We ran r2SCAN on NbRe [Pm3̄m, No. 221] and found that its cell volume per atom is 16.2 Å^3/atom.
When Cs₂AgSbCl₆ double perovskite [Fm3̄m, No. 225] is calculated with optB88-vdW, the heat of formation is -1.55 eV atom⁻¹.
We ran r2SCAN on LaAuSn [F4̄3m, No. 216] and found that its calculated minimum vertical gap between the valence and conduction bands is 0.35 eV.
We ran revPBE on C11b Ti₂Pd ((001) biaxial strain, ε = -0.75%) and found that its average DOS within approximately ±0.2 eV of the Fermi level is 0.703 states/eV per atom, its mean Fermi speed is 3.812 10⁵ m/s, its E_strained − E_unstrained is 0.937 meV atom⁻¹ and its mean biaxial stress (tension positive) is -1.074 GPa.
When B20 RuSi is calculated with PET-OMAD-S (machine-learned potential), the K0 is 203 GPa.
When GaIn₃P₂As₂ grown cation-first on Ga₃InAs₄ that is strained by +0.8% is calculated with PBEsol, the absolute barrier strain is 1.04 %.
We ran PBEsol on TiSiC₂ [P3m1, No. 156] (uniaxially strained by +0.75% along [112̄0]) and found that its Hill-averaged Poisson ratio is 0.308, its longitudinal sound velocity vl (polycrystalline) is 8.797 km/s, its transverse wave speed cT in a polycrystalline solid is 4.635 km/s and its θD from elastic constants is 683.7 K.
We ran r2SCAN on Ti₂Fe₃OsSi₂ (0001) [R3m, No. 160] (nonmagnetic calculation) (remark: may be polar) and found that its γ_surf is 3.38 J/m2.
When CdZnSn4O10 [Amm2] (on the lattice of MgZnSn4O10) is calculated with PBEsol+U (remark: doubtful), the harmonic mean of the directional hole effective masses is 1.178 m0.
When TiVC2 [R-3m] is calculated with MS2, the average DOS within approximately ±0.2 eV of the Fermi level is 0.405 states/eV per atom and the mean Fermi speed is 4.318 10⁵ m/s.
We ran r2SCAN+rVV10 on K2BrClF2 [I4mm] and found that its total magnetic moment per atom is 0.00 μB per atom.
When cubic BN ((001) biaxial strain, ε = -1%) is calculated with PBEsol, the CBM effective mass is 0.38 m0.
We ran HSE06 on CsRb₂As [Fm3̄m, No. 225] and found that its calculated Eg is 1.45 eV.
Measurements on Mg2NF (I41/amd) find a volume of 11.00 Å³/atom (diffraction). We ran HSE06 on L-Mg₂NF and found that its cell volume per atom is 10.9 Å^3/atom.
We ran r2SCAN+D4 on MoTe₂O₇ [Pmn2₁, No. 31] and found that its static dielectric constant ε0 is 21.4.
We ran PBEsol on Mg4H5F3 [Imm2] and found that its heat of formation is -1.45 eV atom⁻¹.
We ran PBEsol+DMFT at 600 K on hexagonal perovskite RbNiCl₃ and found that its magnetic-ion share of the DOS at whichever edge of that gap has the smaller share is 48 %.
Experiment gives C (Fd-3m) a smallest direct gap of 7.3 eV (diamond, 298 K). We ran PBEsol on cubic diamond (C) and found that its calculated lowest direct bandgap is 5.569 eV.
When KGeSb [P6₃mc, No. 186] is calculated with HSE06, the calculated Eg is 0.81 eV.
We ran r2SCAN+U on LiNi₂O₄ [Imma, No. 74] and found that its site magnetic moment (max.) is 1.85 μB, its saturation magnetization is 0.54 T, its absolute value of the spin polarization at EF is 100 % and its magnetic energy difference ΔE = E_other − EFM (lowest-energy other order) is 38 meV per magnetic atom.
We ran HSE06 on TlGeCl₃ [P2₁/m, No. 11] and found that its calculated Eg is 3.98 eV.
When TiOsPt₂ [P4/mmm, No. 123] is calculated with r2SCAN, the total magnetic moment per atom is 0.00 μB per atom.
We ran PET-OMat-S+D3(BJ) (machine-learned potential) on an isolated sheet of WMoS₂Se₂ [Pm, No. 6] (number of layers: 2) and found that its energy of cleavage is 0.59 J/m2.
We ran an optimally tuned hybrid (PBE-based) on beta-Rb₂C₂O₄ and found that its tuned fraction of short-range exact exchange is 41.3 % and its ⟨r²⟩ − ⟨r⟩² of the Wannier function used for tuning is 3.75 Å².
When Zr3Pb2C2 [R-3m] is calculated with r2SCAN+rVV10, the density ρ is 9.21 g/cm³, the decomposition energy (negative if stable) is 79 meV atom⁻¹, the atomisation energy per atom is 6.36 eV atom⁻¹ and the electronic DOS g(EF) is 0.31 per eV per atom.
We ran PBEsol on NbCo₂Al [P4/mmm, No. 123] and found that its cell volume per atom is 12.4 Å^3/atom.
When unstrained HfO2 (phase not stated) is measured, the electronic permittivity is 4 (from refractive index squared). We ran PBEsol on t-HfO₂ ((001) biaxial strain, ε = -0.8%) and found that its relative permittivity εr (electronic contribution, averaged over directions) is 5.129.
When magnesite (MgCO₃) [R3̄c, No. 167] is calculated with LDA, the calculated Eg is 5.00 eV.
Experimentally, unstrained YAs (Fm-3m) has a volume of 24.21 Å³/atom (diffraction). We ran PET-OMat-S (machine-learned potential) on rock-salt YAs [Fm3̄m, No. 225] ((001) biaxial strain, ε = -4.5%) and found that its cell volume per atom is 22.9 Å^3/atom.
Experimentally, NaTl2RhF6 (Fm-3m) has a density of 7 g/cm³ (elpasolite, powder). When NaTl2RhF6 [Fm-3m] is calculated with r2SCAN, the density ρ is 7.06 g/cm³, the decomposition energy (negative if stable) is -35 meV atom⁻¹ and the atomisation energy per atom is 3.78 eV atom⁻¹.
We ran PBEsol on a nitrogen substitutional on carbon (N_C) in VNbC₂ [P6̄m2, No. 187] (1 out of 18) and found that its substitution energy is -2.31 eV.
We ran r2SCAN+rVV10 on Ca₂TeCl₂ [P3̄m1, No. 164] and found that its density ρ is 3.35 g/cm³, its decomposition energy (negative if stable) is 31 meV atom⁻¹ and its atomisation energy per atom is 4.34 eV atom⁻¹.